Computed values

Compound	Symmetry	Case	Functional	Remark	Result	experiment
HgPbSSe	Pmm2	-	DFT (PBE)	doubtful	harmonic mean of the directional hole effective masses 0.919 m₀	-
tausonite (SrTiO<sub>3</sub>)	-	-3.6% (110) biaxial strain, out-of-plane dimension fixed	DFT (PBEsol)	-	average high-frequency dielectric constant 6.280	unstrained SrTiO3 (Pm-3m): electronic permittivity 6.2 (square of refractive index)
AlB2-type ZrB<sub>2</sub>	-	-	DFT (PBEsol)	-	density of states within about 0.2 eV of the Fermi energy 0.102 states/eV per atom; arithmetic mean of the Voigt and Reuss shear moduli 243.0 GPa; VRH Young's modulus 551.0 GPa; C11 586.3 GPa; C12 57.87 GPa; C13 129.3 GPa	shear modulus 220 GPa (ceramic, >95% dense), Young's modulus 490 GPa, C11 568 GPa (hexagonal), C12 56.9 GPa (single crystal, 300 K), C13 120.5 GPa (single crystal, 300 K)
Rh<sub>6</sub>Sn<sub>5</sub>B<sub>2</sub>	P-62m	-	DFT (PBE)	-	ΔH<sub>f</sub> -0.45 eV atom⁻¹	-
Pb<sub>3</sub>ZrS<sub>2</sub>	P-3m1	-	r2SCAN meta-GGA	-	atomic volume 26.9 Å³ per atom	-
TaMo<sub>2</sub>	I4/mmm	-	DFT-LDA	-	density of states within about 0.2 eV of the Fermi energy 0.422 states/eV per atom; ⟨v<sub>F</sub>⟩ 8.249 10⁵ m/s	-
Pt2PbBi	P-6m2	-	r2SCAN meta-GGA	-	crystallographic density D<sub>x</sub> 14.74 g cm⁻³; formation energy with respect to competing phases -2 meV atom⁻¹; cohesive energy E<sub>c</sub> 4.41 eV atom⁻¹; D(E<sub>F</sub>) 0.42 per eV per atom	-
orthorhombic LiMgN	-	-	r2SCAN meta-GGA	-	bulk modulus B<sub>0</sub> 104 GPa	-
L10 PdZn	-	-	r2SCAN meta-GGA	-	300 K lattice-scattering resistivity in the basal plane 5.010 μΩ cm; phonon resistivity ρ<sub>ph</sub> parallel to c at T = 300 K 2.744 μΩ cm; electron-phonon coupling constant λ 0.177; 300 K electron mean free path 30.52 nm	-
Na<sub>2</sub>HgS<sub>2</sub>	I4/mmm	-	SevenNet-0 (machine-learned potential)	-	lowest q = 0 optical phonon frequency ν<sub>opt</sub> (minus sign if imaginary) 35.84 cm⁻¹	-
Bi2FeAlO6	R3	+6.75% shear strain between [1-100] and [0001]	PBE+U	-	maximum local spin moment 3.894 μ_B	-
InTaOF<sub>4</sub>	C2	-	r2SCAN+rVV10	-	crystallographic density D<sub>x</sub> 5.90 g cm⁻³; cohesive energy E<sub>c</sub> 5.46 eV atom⁻¹	-